Computed values

crystal & symmetry & system & theory & remark & result & experimental value \\
\hline
amorphous Si75P11Mg8K6 oxide & - & - & r2SCAN+rVV10 & a learned potential made the glass & ρ 2.29 g/cm³ & - \\
O interstitial at the ScSi(010)/Si(001) interface & - & sheet concentration of 0.42×10¹⁴ atoms/cm² & DFT (r2SCAN) & the Fermi level reaches a band edge; an idealized interface; this method failed its lab check & Δφ$_{Bn}$, doped minus clean interface 0.00 eV & - \\
CsNa(ClO4)2 & R-3m & - & r2SCAN shifted to the HSE06 gap & - & photon energy at which the direct absorption coefficient reaches 1 μm⁻¹ 8.81 eV; theoretical absorption onset relative to the band gap 0.98 eV; photon energy at which the direct absorption coefficient reaches 10 μm⁻¹ 9.03 eV; 589 nm absorption coefficient due to k-conserving transitions 0.00 per μm; ideal solar cell efficiency η (thickness L = 0.5 μm, direct absorption) 0.0 % & - \\
Ag2TeO3 & P21/c & (011) surface & DFT (r2SCAN) & - & E$_{surf}$ 0.33 J/m2 & - \\
hexagonal LiIO$_{3}$ & - & - & r2SCAN+U & - & theoretical smallest direct band-gap energy E$_{g}$,dir 4.38 eV & - \\
tetragonal VCoAl$_{2}$ & P4/mmm & - & DFT (r2SCAN) & - & ρλ product along the least favorable axis 18.2 ×10⁻¹⁶ Ω m² & - \\
Fe2TiO4 & C2/c & - & r2SCAN+U shifted to the HSE06 gap & - & theoretical absorption onset relative to the band gap 0.73 eV; photon energy at which the direct absorption coefficient reaches 10 μm⁻¹ 2.35 eV; 589 nm absorption coefficient due to k-conserving transitions 3.3 per μm; ideal solar cell efficiency η (thickness L = 0.5 μm, direct absorption) 17.7 % & - \\
rhombohedral Ni$_{7}$(TeO$_{3}$)$_{6}$Cl$_{2}$ & R$\bar{3}$ & - & r2SCAN+U & - & net magnetic moment μ 0.00 μB per atom & - \\
monoclinic BaSrLaBiO$_{6}$ & Pc & - & DFT (r2SCAN) & - & rate of change of the band gap with pressure 59.8 meV/GPa; theoretical volume deformation potential of the band gap a$_{V}$ -6.41 eV; theoretical V(∂E$_{g}$^dir/∂V) -6.17 eV; bulk modulus 107 GPa & - \\
La3Co3Zn & Cmcm & - & DFT (r2SCAN) & - & Zn 3d electron count per atom (filled states) 9.9; E$_{F}$-referenced center of mass of the occupied Zn 3d partial DOS -7.31 eV & - \\
orthorhombic Mo$_{2}$IrB$_{2}$ & Pnnm & - & revTPSS & - & average volume per atom 11.1 Å³ per atom & volume = 11.20 Å³/atom (diffraction) \\
tilasite (CaMg(AsO$_{4}$)F) & - & - & hybrid DFT (HSE06) & - & theoretical electronic band gap 6.32 eV & - \\
triclinic C$_{22}$H$_{36}$CoN$_{6}$O$_{12}$ & P$\bar{1}$ & - & r2SCAN+rVV10 & - & saturation magnetisation μ_0M_s 0.054 T & - \\
LiCl & P63mc & - & DFT (r2SCAN) & - & average volume per atom 20.4 Å³ per atom & LiCl (Fm-3m): volume = 17.00 Å³/atom (diffraction) \\
SrMgCoH6 & P4/nmm & - & DFT (r2SCAN) & - & CIELAB chroma C*$_{ab}$ 17; lightness in CIE L*a*b* colour space 43; redness (a*) 7; b* value 16; smallest principal value of ħω_p 1.00 eV; ratio of the second-largest to the largest principal plasma energy 0.98 & - \\
Cm ScAl3N4(010) [wurtzite (11-20)] on R-3m YOF(0001) & - & - & r2SCAN+rVV10 with HSE06 band edges & - & hole barrier from ScAl$_{3}$N$_{4}$ into YOF 2.41 eV; electron barrier from YOF into ScAl$_{3}$N$_{4}$ 0.79 eV & - \\
PdPtNi2Ge2 & P4mm & - & PET-OMat-S (machine-learned potential) & - & Voigt–Reuss–Hill shear modulus 40.79 GPa; Young's modulus (Voigt–Reuss–Hill average) 113.4 GPa; c$_{11}$ 201.3 GPa; c$_{12}$ 162.3 GPa; c$_{13}$ 135.0 GPa; c$_{33}$ 287.3 GPa & - \\
orthorhombic YMgPt & Pnma & - & DFT (r2SCAN) & - & C$_{abs}$/V of a small sphere in water (400–700 nm) 24 μm²/μm³; C$_{abs}$/V of a small sphere in water (700–1350 nm) 5.0 μm²/μm³ & - \\
triclinic Ag$_{3}$Cu$_{3}$P$_{2}$S$_{8}$ & P1 & Ag$_\text{i}$ & r2SCAN with HSE06 band edges & further charges may be stable & emission FWHM at 300 K for hole capture in charge state -1 0.32 eV & - \\
monoclinic ordered WSe$_{0.5}$S$_{1.5}$ & Pm & Se$_\text{W}$, at (0, 0, 0), Wyckoff 1a & r2SCAN+rVV10 with HSE06 band edges & - & acceptor ionization energy (0/-1) 0.77 eV; (0/-1) level's depth below the conduction band minimum 0.77 eV; (-1/-2) level relative to the valence band maximum 1.30 eV; (-1/-2) level's depth below the conduction band minimum 0.24 eV & - \\
cubic AgHf$_{4}$Te$_{8}$ & F$\bar{4}$3m & - & r2SCAN+rVV10 & - & imaginary part of the dielectric constant due to interband transitions at 0.5 eV 1.8; imaginary part of the dielectric constant due to interband transitions at 0.75 eV 2.2; imaginary part of the dielectric constant due to interband transitions at 1 eV 4.4; imaginary part of the dielectric constant due to interband transitions at 1.25 eV 6.3; imaginary part of the dielectric constant due to interband transitions at 1.5 eV 11; imaginary part of the dielectric constant due to interband transitions at 2 eV 14 & - \\
monoclinic HfO2 & P21/c & Si on Hf's site next to Si on Hf's site & hybrid DFT (HSE06) & some electrons of Si_Hf–Si_Hf(-4) may be the host's own; Si_Hf–Si_Hf(-4) may not be converged; some electrons of Si_Hf(-2) may be the host's own & E$_{bind}$ (E$_{F}$ at the CBM, positive = bound) -0.37 eV & - \\
TaNbIn & I4mm & Pb substituting for In, 1 in 9 & PET-MAD-S 1.6 (machine-learned potential) & - & substitution energy 0.60 eV & - \\
orthorhombic CaNi$_{4}$Ga & Cmmm & - & DFT (r2SCAN) & - & imaginary part of the dielectric constant due to interband transitions at 0.5 eV 71; imaginary part of the dielectric constant due to interband transitions at 0.75 eV 53; imaginary part of the dielectric constant due to interband transitions at 1 eV 33; imaginary part of the dielectric constant due to interband transitions at 1.25 eV 29; imaginary part of the dielectric constant due to interband transitions at 1.5 eV 22; imaginary part of the dielectric constant due to interband transitions at 2 eV 19 & - \\